Simulation summary

formula; symmetry; system; method; remark; result; experiment
4H-SiC; P6_3mc; point defect C(Si); HSE06; shallow levels aren't counted; only stable charge state 0 e; -
ScHfIr2; P4/mmm; Ta substituting for Sc, 1 in 8; HSE06; doubtful; D(E) averaged from about 0.4 eV below to about 0.4 eV above EF 0.413 states/eV per atom; -
OsLa6I10; P-1; -; r2SCAN+rVV10; -; compression modulus 17 GPa; -
Sr2MgMoO6; P-1; -; PBEsol; -; "a 5.533 Å; lattice constant b 5.533 Å; cell parameter along the c axis 5.575 Å; mass per unit volume 5.345 g/cm^3; average nearest-neighbour interatomic distance 2.058 Å"; a = 5.569 Å (neutron powder diffraction, on the paper's own axes)